According to r²SCAN+rVV10, AsRb3S3 (P213) has an occupied S 3p band centre relative to the VBM of -1.40 eV. At the r²SCAN+rVV10 level, As2AuBa2Pt (P-6m2) shows an ωp of 3.38 eV, a √⟨v_F²⟩ of 7.18 ×10⁵ m/s, a ρ·λ of 33.1 ×10⁻¹⁶ Ω m², a minimum plasma frequency of 0.23 eV, a max. plasma freq. of 4.14 eV and a product of bulk resistivity and mean free path (ρ0λ) along the optimal axis of 22.1 ×10⁻¹⁶ Ω m². According to M06-SX, Zn6SSe2Te3 (Aem2) has a calculated electronic band gap of 1.98 eV. At the r²SCAN level, BaO6PdSe2 (C2/c) shows a convex hull distance ΔE_hull of 0.0 meV per atom, a cohesive energy of 4.21 eV/atom and a ρ of 4.78 g/cc. At the r²SCAN level, PuRu2Si2 (I4/mmm) shows a 3p-projected electron count per Si site in the occupied bands of 2.6 and an EF-referenced center of mass of the occupied Si 3p partial DOS of -3.53 eV. At the r²SCAN level, Cu5O2(AsO4)2 (P-1) (at 300 K) shows a phonon frequency at 50% of cumulative κ_lat (grain size 100 nm) of 69 cm⁻¹ and a phonon frequency at 90% of cumulative κ_lat (grain size 100 nm) of 233 cm⁻¹. According to HSE06 with spin–orbit coupling, mobile electrons in As4CdGa4S (R3m) has a maximum S²σ/τ at 300 K of 1.8 ×10¹⁰ W/(m K² s) and a maximum S²σ/τ at 600 K of 6.4 ×10¹⁰ W/(m K² s). At the HSE06 level, CuPt-ordered Ga0.5Al0.5As shows a HSE06 lattice thermal conductivity in the a direction at 300 K from the phonon BTE of 46.49 W/mK, a bb component of the lattice thermal conductivity tensor at 300 K (BTE with HSE06 force constants) of 46.49 W/mK, a component of the lattice thermal conductivity tensor along c at 300 K (DFT-HSE06, BTE) of 39.27 W/mK, a Λ at κ_cum/κL = 0.5 (HSE06 phonon BTE, 300 K) of 212.3 nm, an isotopically pure mean κL at 300 K (HSE06, BTE) of 44.92 W/mK and a relative contribution of four-phonon processes to the scattering of heat-carrying modes at 300 K, from the Boltzmann transport equation with HSE06 of 9.8 %. In experiments on Ga0.5Al0.5As (alloy, F-43m), the thermal conductivity is 11 W/(m K) (alloy). At the r²SCAN level, GaPt (0001) (P6/mmm) (same orientation, cut at a different position) shows a work function of 4.60 eV. According to r²SCAN+rVV10, AgPuRbSTe2 (P21/m) has a density of states at the Fermi energy including spin-orbit interaction of 0.59 per eV per atom. According to r²SCAN+U, Ba3Ti2NbO9 (P-3m1) has a DOS(EF) of 0.17 per eV per atom. At the r²SCAN level, Mg4Ag2Ga5 (P2/m) shows a modulus of elasticity in shear of 24.4 GPa, a modulus of elasticity in tension of 64.8 GPa, a negative ratio of transverse to axial strain of 0.33, a ρ of 5.49 g/cc, a K of 62.9 GPa and a universal anisotropy index A^U of 0.34. According to r²SCAN+rVV10, Al3InMg2Se4Te4 (P2) has an average volume per atom of 29.4 Å³/atom. According to r²SCAN0, wakefieldite (cerium vanadate) has a B0 of 125 GPa. When it is measured, the bulk modulus is 125 GPa (zircon, powder, 300 K, high-pressure synchrotron XRD). According to r²SCAN, a neutral Co monovacancy (V_Co) in thiospinel nickel cobalt sulfide (cobalt-rich environment) has a defect formation energy without geometry optimisation of 3.14 eV. According to HSE06, GaInN5Sc3 (0 1 0) (Imm2) (4.5 Å thin film) has an E_vac − E_CBM of 2.29 eV.